{"formula": "ZnBeSe2", "sg": "P-4m2", "xc": "r²SCAN+rVV10", "ΔE_f [eV atom⁻¹]": -0.86}
{"formula": "Fe1 Hf1 In1 Ir1", "sg": "No. 216", "xc": "DFT (r2SCAN)", "ΔE_f [eV atom⁻¹]": -0.41}
{"formula": "Rb5AgAs2", "sg": "P63/mmc", "xc": "r²SCAN+rVV10", "ΔE_f [eV atom⁻¹]": -0.44}
{"formula": "Sn3 Y5", "sg": "No. 193", "xc": "hybrid DFT (HSE06)", "ΔE_f [eV atom⁻¹]": -0.88, "expt.": "formation enthalpy -582.4 kJ/mol, or -0.7545 eV/atom (calorimetry)"}
{"formula": "Ca3 Co1 O6 Rh1", "sg": "No. 2", "xc": "r²SCAN+U", "ΔE_f [eV atom⁻¹]": -2.33}
{"formula": "C14H40N6O16", "sg": "No. 2", "xc": "r²SCAN+rVV10", "ΔE_f [eV atom⁻¹]": -0.65}
{"formula": "MnCoBe4", "sg": "P63mc", "xc": "DFT (r2SCAN)", "ΔE_f [eV atom⁻¹]": -0.30}
{"formula": "Nb5 S2", "sg": "No. 15", "xc": "DFT (r2SCAN)", "ΔE_f [eV atom⁻¹]": -0.59}